Computed values

hexagonal BiPO4 in P3121 by r2SCAN → G 42.2 GPa, Young's modulus (Y) 104 GPa, ν 0.23, density ρ 5.51 g/cm3, incompressibility K 62.9 GPa, universal anisotropic index 0.52 [measured: density 5.534 g/cm³ (ximengite, X-ray); BiPO4 (monazite-type monoclinic (phase II), P21/c): bulk modulus 101 GPa (300 K, high-pressure powder XRD)]
Ba4PdSb2 in I-42d by r2SCAN → G 15 GPa, Young's modulus (Y) 37 GPa